Within DFT (r2SCAN), Sc2SbSe (Pmmn) is found to have a DOS within ~0.2 eV of EF of 0.436 states/eV per atom, a GH of 48.11 GPa, a Young's modulus (Voigt–Reuss–Hill average) of 118.9 GPa, a Voigt-Reuss-Hill Poisson ratio ν_VRH of 0.236, a polycrystalline longitudinal elastic wave velocity vl of 5.194 km s⁻¹ and a speed of sound (shear waves, polycrystal) of 3.054 km s⁻¹. In the lab, NiCO3 (R-3c) shows a refractive index of 1.93 (calcite type, at 589 nm, in the basal plane). calcite-type nickel(II) carbonate was studied in hybrid DFT (HSE06), where its ε∞ equals 3.36, its n equals 1.83, its birefringence Δn equals 0.232, its reflectance R (hν < Eg) equals 0.087 and its electronic polarizability αe equals 4.74 Å³ per formula unit. Within DFT (PBEsol), zinc orthosilicate-I is found to have a CBM effective mass of 0.37 m_e. monoclinic INi₂Te₄ (C2) was studied in r2SCAN+rVV10, where its mass density equals 6.85 g cm⁻³, its energy relative to competing phases equals 57 meV atom⁻¹, its cohesive energy Ec equals 3.22 eV per atom and its DOS at EF equals 0.25 per eV per atom. Within hybrid DFT (HSE06), CsNa5Au2 (Immm) is found to have a theoretical electronic band gap Eg with SOC included of 0.00 eV. When CsAu (CsCl type, Pm-3m) at ambient pressure is measured, the density is 7.065 g/cm³. When CsAu (Pm-3m) at ambient pressure is measured, a = 4.258 Å (293 K, diffraction). Within DFT (PBEsol), CsAu (Pm-3m) (at 8 GPa) is found to have a lattice parameter a of 3.822 angstrom, a mass density of 9.815 g cm⁻³, a nearest-neighbor distance averaged over all atoms of 3.310 angstrom, a distance from cesium to the closest atom in its first coordination shell of 3.310 angstrom, a d_max from Cs to its first coordination shell of 3.310 angstrom and a relative volume change of -23.02 %. Within r2SCAN+rVV10, Pa-3 PdAs2(100) on P6/mmm LaZn5(10-10) is found to have a work of separation W_sep of 2.25 J/m², a shortest interatomic distance across the interface of 2.38 angstrom and a work function of PdAs₂ minus that of LaZn₅ of 2.08 eV. Within PBEsol+D3, rhombohedral Ga₅In₂PSb₆ (R3m) (at 0.5 GPa) is found to have a theoretical band gap Eg of 0.00 eV. Within r2SCAN with HSE06 band edges, Li on Zn's site in ZnSb2O4 (P42/mbc) (in the growth that favours it most) (remark: further charges may be stable) is found to have a formation energy for EF in the middle of the band gap of 0.68 eV. Within r2SCAN+U, monoclinic MnO₃Rb₃ (P2₁/c) is found to have a net spin moment of 0.00 μ_B/atom. Re(0001) on TaC(110) (rock salt structure) was studied in r2SCAN+rVV10, where its work of separation W_sep equals 5.80 J/m², its work of adhesion Wad (at most 2γ_metal) equals 5.80 J/m², its contact angle (CA) equals 36.0 deg and its interlayer distance at the interface equals 2.07 angstrom. Within r2SCAN+rVV10 with HSE06 band edges, cubic CdSe(110) on top of tetragonal CdZnTe₂(112) [zincblende (110)] (remark: not checked against measurements) is found to have a VBO (CdSe relative to CdZnTe₂) of -0.82 eV and a CBO (CdSe relative to CdZnTe₂) of -0.96 eV. trigonal S₄Se₃TeZr₄ (P3m1) was studied in r2SCAN+D3(BJ), where its DOS within ~0.4 eV of EF equals 0.217 states/eV per atom. Within DFT (r2SCAN), rhombohedral Sc₂(SeO₃)₃·3H₂O (R3c) is found to have a formation energy relative to the convex hull of 0.0 meV atom⁻¹, a cohesive energy Ec of 4.36 eV per atom and a mass density of 3.11 g cm⁻³. tetragonal Ge₃Ir₄La₂Ta (P4̄m2) was studied in DFT (r2SCAN), where its orbital-resolved DOS at EF for La 5d (eV⁻¹ per La atom) equals 0.81, its orbital-resolved DOS at EF for La 4f (eV⁻¹ per La atom) equals 0.11, its orbital-resolved DOS at EF for Ta 5d (eV⁻¹ per Ta atom) equals 1.59, its orbital-resolved DOS at EF for Ir 5d (eV⁻¹ per Ir atom) equals 0.37, its orbital-resolved DOS at EF for Ge 4s (eV⁻¹ per Ge atom) equals 0.034 and its orbital-resolved DOS at EF for Ge 4p (eV⁻¹ per Ge atom) equals 0.28. Within r2SCAN+rVV10, orthorhombic CdGeO₄Tl₂ (Pmn2₁) is found to have a formation energy relative to the convex hull of 20 meV atom⁻¹, a cohesive energy Ec of 4.01 eV per atom, a mass density of 7.50 g cm⁻³ and a ΔEf with SOC of -1.290 eV per atom. cubic NbRhZn₂ (F4̄3m) was studied in DFT (r2SCAN), where its interband imaginary permittivity ε″ at 3 eV equals 19 and its interband imaginary permittivity ε″ at 5 eV equals 12. IrSeBr (P3m1) was studied in r2SCAN+rVV10, where its CBM effective mass equals 0.93 m_e. Within DFT (r2SCAN), monoclinic NiRh₂Se₄(100) surface (C2/m) (top layer a half-occupied layer of Ni, then 2 Se) is found to have a tensile surface stress τ averaged over in-plane directions of 0.7 N/m. Within r2SCAN+rVV10, orthorhombic Ca₃S₂Te (Immm) is found to have a hole effective mass along [100] of 0.22 m_e, a hole effective mass along c of 1.1 m_e and a mh* along b of 1.3 m_e. AuTiS2 (P63/mmc) was studied in hybrid DFT (HSE06), where its theoretical band gap Eg equals 0.39 eV. Within DFT (r2SCAN), monoclinic C₂FrO₆Sc (C2/c) is found to have a ⟨V_Bader⟩(Fr) of 38.3 Å3, a ⟨V_Bader⟩(Sc) of 8.6 Å3, a ⟨V_Bader⟩(C) of 3.0 Å3 and a ⟨V_Bader⟩(O) of 15.9 Å3. KAlF4 (P21/m) was studied in DFT (r2SCAN), where its non-SOC r2SCAN band gap equals 8.02 eV. Heusler Co₂FeGe (Fm3̄m) was studied in hybrid DFT (HSE06), where its wavenumber of the lowest-lying optical phonon at the Brillouin zone centre (negative if imaginary) equals 204.8 1/cm.